Computed values

According to r2SCAN, In1 La2 Te1 (Fm-3m) has a volume of 31.4 Å³/atom.
According to PBEsol, Cs3 F1 O4 Se1 (I4/mcm) has a volume of 21.8 Å³/atom.
At the r2SCAN level, HfZr (P-6m2) shows a volume of 22.9 Å³/atom.
According to r2SCAN, Al1 Mo1 W4 (P4/mmm) has a volume of 15.6 Å³/atom.
According to PBEsol, CuPt4 (I4/m) has a volume of 14.4 Å³/atom.
At the PET-MAD-S 1.6 (machine-learned potential) level, Ni1 Pt1 Si4 Zr2 (Cmc21) ((001) biaxial strain, ε = +0.75%) shows a volume of 15.9 Å³/atom.
According to vdW-DF, In1 La1 Lu2 (P4/mmm) has a volume of 30.7 Å³/atom.
According to r2SCAN, ordered NbGa0.5Al1.5 (R-3m) (at 9 GPa) has a volume of 14.8 Å³/atom.
At the r2SCAN+U level, CuTa8Mo7O32 (Fmmm) shows a volume of 11.9 Å³/atom.
According to PET-OMat-S (machine-learned potential), sodium selenate (I-42m) has a volume of 18.3 Å³/atom. In experiments on Na2SeO4 (Fddd), the volume is 13.94 Å³/atom (diffraction).
At the r2SCAN level, Au2 Ba1 Cu2 Ni2 Sn2 Zn1 (I4/mmm) shows a volume of 19.1 Å³/atom.
According to rev-vdW-DF2, silicon carbide (P-6m2) (under uniaxial strain of +0.5% in the [11-20] direction) has a volume of 13.8 Å³/atom. Experimentally, unstrained SiC (R3m) has a volume of 10.33 Å³/atom (diffraction).
At the rVV10 level, CaFeSi2O6 (C2/c) shows a volume of 11.4 Å³/atom. In experiments on it, the volume is 11.25 Å³/atom (diffraction).
According to r2SCAN, C2 Y3 (P-3m1) has a volume of 21.3 Å³/atom.
At the r2SCAN level, Al3 O2 Sc9 (P-3m1) shows a volume of 18.3 Å³/atom.
At the rev-vdW-DF2 level, diniobium carbide (P-3m1) shows a volume of 14.0 Å³/atom.